{"compound": "V3Cr2Al2", "space_group": "R-3m", "method": "r2SCAN meta-GGA", "energy above hull [meV/atom]": 53, "cohesive energy [eV/atom]": 4.20, "states at Fermi level [per eV per atom]": 0.60, "unenhanced Sommerfeld coefficient [mJ/(mol K²)]": 9.94, "density [g/cm³]": 5.37}
{"compound": "glassy GeAsTe (atomic ratio Ge:As:Te = 29:12:59)", "method": "r2SCAN+rVV10", "remark": "a learned potential made the glass", "vibrational entropy at 300 K [k_B per atom]": 5.53, "zero-point energy [meV/atom]": 21.3}
{"compound": "Mg5Ag4Zn2", "space_group": "P-1", "method": "r2SCAN meta-GGA", "energy above hull [meV/atom]": 71, "cohesive energy [eV/atom]": 2.22, "states at Fermi level [per eV per atom]": 0.26, "unenhanced Sommerfeld coefficient [mJ/(mol K²)]": 6.7, "density [g/cm³]": 5.82}
{"compound": "Y8Cu2S", "space_group": "C2/m", "method": "r2SCAN meta-GGA", "energy above hull [meV/atom]": 44, "cohesive energy [eV/atom]": 4.44, "states at Fermi level [per eV per atom]": 0.74, "unenhanced Sommerfeld coefficient [mJ/(mol K²)]": 19.2, "density [g/cm³]": 4.78}
{"compound": "KTlCu2F6", "space_group": "Fm-3m", "method": "r2SCAN meta-GGA", "energy above hull [meV/atom]": 31, "cohesive energy [eV/atom]": 3.72, "states at Fermi level [per eV per atom]": 0.20, "unenhanced Sommerfeld coefficient [mJ/(mol K²)]": 4.8, "density [g/cm³]": 6.05, "formation energy with spin-orbit coupling [eV/atom]": -2.099}
{"compound": "Mg6MnVO8", "space_group": "P4/mmm", "method": "r2SCAN+U", "isochoric heat capacity (50 K) [J/(mol K)]": 13, "isochoric heat capacity (100 K) [J/(mol K)]": 82, "isochoric heat capacity (200 K) [J/(mol K)]": 230, "isochoric heat capacity (298 K) [J/(mol K)]": 304, "isochoric heat capacity (600 K) [J/(mol K)]": 371, "isochoric heat capacity (1000 K) [J/(mol K)]": 389}
{"compound": "melt-quenched amorphous MoWTiB (atomic ratio Mo:W:Ti:B = 34:16:10:40)", "method": "r2SCAN meta-GGA", "remark": "a learned potential made the glass", "vibrational entropy at 300 K [k_B per atom]": 2.68, "zero-point energy [meV/atom]": 61.1}
{"compound": "ordered VS0.8Se1.2", "space_group": "P3m1", "method": "PBEsol+DMFT", "electronic heat capacity coefficient γ [mJ/(mol K²)]": 9.045}
{"compound": "gamma-Cu9Ga4", "method": "r2SCAN meta-GGA", "energy above hull [meV/atom]": 0.0, "cohesive energy [eV/atom]": 3.69, "states at Fermi level [per eV per atom]": 0.21, "unenhanced Sommerfeld coefficient [mJ/(mol K²)]": 6.4, "density [g/cm³]": 8.73}
{"compound": "Co(IO3)2 (cobaltous iodate)", "space_group": "P2_1", "method": "r2SCAN meta-GGA", "isochoric heat capacity (50 K) [J/(mol K)]": 39.6, "isochoric heat capacity (100 K) [J/(mol K)]": 89.1, "isochoric heat capacity (200 K) [J/(mol K)]": 145.8, "isochoric heat capacity (298 K) [J/(mol K)]": 175.5, "isochoric heat capacity (600 K) [J/(mol K)]": 208.8, "isochoric heat capacity (1000 K) [J/(mol K)]": 218.7}
{"compound": "Cr5Rh6Sb", "space_group": "C2/m", "method": "r2SCAN meta-GGA", "energy above hull [meV/atom]": 0.0, "cohesive energy [eV/atom]": 4.62, "states at Fermi level [per eV per atom]": 0.73, "unenhanced Sommerfeld coefficient [mJ/(mol K²)]": 20.8, "density [g/cm³]": 9.77, "formation energy with spin-orbit coupling [eV/atom]": -0.226}
{"compound": "MgPbSSe", "space_group": "R3m", "method": "GGA-PBEsol", "entropy at 298.15 K [J/(mol K)]": 154.48}
{"compound": "ScMo2O7F", "space_group": "P2/c", "method": "r2SCAN meta-GGA", "isochoric heat capacity (50 K) [J/(mol K)]": 28, "isochoric heat capacity (100 K) [J/(mol K)]": 85, "isochoric heat capacity (200 K) [J/(mol K)]": 162, "isochoric heat capacity (298 K) [J/(mol K)]": 202, "isochoric heat capacity (600 K) [J/(mol K)]": 250, "isochoric heat capacity (1000 K) [J/(mol K)]": 264}
{"compound": "Sc8SnS4", "space_group": "I4/m", "method": "r2SCAN meta-GGA", "energy above hull [meV/atom]": 105, "cohesive energy [eV/atom]": 5.00, "states at Fermi level [per eV per atom]": 0.42, "unenhanced Sommerfeld coefficient [mJ/(mol K²)]": 12.9, "density [g/cm³]": 3.76, "formation energy with spin-orbit coupling [eV/atom]": -1.357}
{"compound": "ordered TiCoPdGa0.5Al0.5", "space_group": "P-4m2", "system": "with the lattice vectors of Mn2Co2Pd2GaAl", "method": "PBEsol+DMFT", "electronic heat capacity coefficient γ [mJ/(mol K²)]": 15.008}
{"compound": "glassy Hf19.3Si14O66.7", "method": "r2SCAN+rVV10", "remark": "a learned potential made the glass", "vibrational entropy at 300 K [k_B per atom]": 2.14, "zero-point energy [meV/atom]": 82.9}
{"compound": "Ba2PdPtIn4", "space_group": "Amm2", "method": "r2SCAN meta-GGA", "energy above hull [meV/atom]": 3, "cohesive energy [eV/atom]": 3.66, "states at Fermi level [per eV per atom]": 0.41, "unenhanced Sommerfeld coefficient [mJ/(mol K²)]": 7.76, "density [g/cm³]": 7.90, "formation energy with spin-orbit coupling [eV/atom]": -0.722}
{"compound": "Ti2Cr4Si3C3", "space_group": "C2/c", "method": "r2SCAN meta-GGA", "energy above hull [meV/atom]": 86, "cohesive energy [eV/atom]": 5.40, "states at Fermi level [per eV per atom]": 0.46, "unenhanced Sommerfeld coefficient [mJ/(mol K²)]": 13.2, "density [g/cm³]": 5.25}
{"compound": "GeVTe3", "space_group": "R-3", "method": "r2SCAN+rVV10", "energy above hull [meV/atom]": 44, "cohesive energy [eV/atom]": 3.61, "states at Fermi level [per eV per atom]": 0.09, "unenhanced Sommerfeld coefficient [mJ/(mol K²)]": 1.10, "density [g/cm³]": 5.97, "formation energy with spin-orbit coupling [eV/atom]": -0.306}
{"compound": "MnAu6Ga2", "space_group": "C2/c", "method": "r2SCAN meta-GGA", "energy above hull [meV/atom]": 68, "cohesive energy [eV/atom]": 3.41, "states at Fermi level [per eV per atom]": 0.30, "unenhanced Sommerfeld coefficient [mJ/(mol K²)]": 6.39, "density [g/cm³]": 14.46, "formation energy with spin-orbit coupling [eV/atom]": -0.146}
{"compound": "YZn2Ge", "space_group": "P4/mmm", "method": "r2SCAN meta-GGA", "energy above hull [meV/atom]": 177, "cohesive energy [eV/atom]": 3.16, "states at Fermi level [per eV per atom]": 0.26, "unenhanced Sommerfeld coefficient [mJ/(mol K²)]": 2.44, "density [g/cm³]": 6.51}
{"compound": "SrRh2S6", "space_group": "P-31m", "method": "PBEsol+DMFT", "electronic heat capacity coefficient γ [mJ/(mol K²)]": 10.422}
{"compound": "CoCuAl", "space_group": "I4mm", "system": "at p = 8 GPa", "method": "PBEsol+DMFT", "electronic heat capacity coefficient γ [mJ/(mol K²)]": 3.750}
{"compound": "Y3GeTe2", "space_group": "C2/m", "method": "r2SCAN+rVV10", "energy above hull [meV/atom]": 0.0, "cohesive energy [eV/atom]": 5.21, "states at Fermi level [per eV per atom]": 0.33, "unenhanced Sommerfeld coefficient [mJ/(mol K²)]": 4.68, "density [g/cm³]": 5.90, "formation energy with spin-orbit coupling [eV/atom]": -1.521}
{"compound": "Sr2RuN3", "space_group": "C2/c", "method": "r2SCAN meta-GGA", "energy above hull [meV/atom]": 56, "cohesive energy [eV/atom]": 4.59, "states at Fermi level [per eV per atom]": 0.50, "unenhanced Sommerfeld coefficient [mJ/(mol K²)]": 7.02, "density [g/cm³]": 5.52}
{"compound": "MgAu2Bi", "space_group": "P4/mmm", "method": "r2SCAN meta-GGA", "energy above hull [meV/atom]": 104, "cohesive energy [eV/atom]": 2.96, "states at Fermi level [per eV per atom]": 0.31, "unenhanced Sommerfeld coefficient [mJ/(mol K²)]": 2.88, "density [g/cm³]": 12.48, "formation energy with spin-orbit coupling [eV/atom]": -0.228}
{"compound": "CoNiCu", "space_group": "P4/nmm", "system": "(100) face, thickness t = 4.9 Å", "method": "PBEsol+DMFT", "electronic heat capacity coefficient γ [mJ/(mol K²)]": 59.97}
{"compound": "HfTi2Te6", "space_group": "P-31m", "system": "-3% biaxial strain in the (0001) plane", "method": "PBEsol+DMFT", "electronic heat capacity coefficient γ [mJ/(mol K²)]": 11.133}
{"compound": "PdAu2Bi4", "space_group": "C2/m", "method": "r2SCAN+rVV10", "energy above hull [meV/atom]": 14, "cohesive energy [eV/atom]": 3.27, "states at Fermi level [per eV per atom]": 0.51, "unenhanced Sommerfeld coefficient [mJ/(mol K²)]": 8.40, "density [g/cm³]": 12.35, "formation energy with spin-orbit coupling [eV/atom]": -0.058}
{"compound": "HfTi2Ir9", "space_group": "P-3m1", "method": "PET-OMAD-S (machine-learned potential)", "mean linear thermal expansion coefficient at 300 K [10⁻⁶/K]": 7.352, "mean Grüneisen parameter at 300 K": 2.266, "heat capacity at constant pressure at 300 K [J/(mol K)]": 289.6, "entropy at 298.15 K [J/(mol K)]": 410.5}
{"compound": "CaPtCuSi2", "space_group": "I-4m2", "method": "r2SCAN meta-GGA", "energy above hull [meV/atom]": 13, "cohesive energy [eV/atom]": 4.91, "states at Fermi level [per eV per atom]": 0.42, "unenhanced Sommerfeld coefficient [mJ/(mol K²)]": 4.95, "density [g/cm³]": 7.04, "formation energy with spin-orbit coupling [eV/atom]": -0.707}
{"compound": "Ti (titanium)", "space_group": "Fm-3m", "measured": "Ti (II): standard entropy = 30.6 J/(mol K) (298 K); Ti (P63/mmc): Grüneisen parameter = 1.15 (295 K, from tabulated expansion); Ti (phase not stated): linear thermal expansion coefficient = 8.6 10⁻⁶/K (nominal average value); Ti (α, hcp, P63/mmc): heat capacity = 25.06 J/(mol K) (293 K)", "method": "GGA-PBEsol", "mean linear thermal expansion coefficient at 300 K [10⁻⁶/K]": 8.277, "mean Grüneisen parameter at 300 K": 1.142, "heat capacity at constant pressure at 300 K [J/(mol K)]": 25.05, "entropy at 298.15 K [J/(mol K)]": 34.53}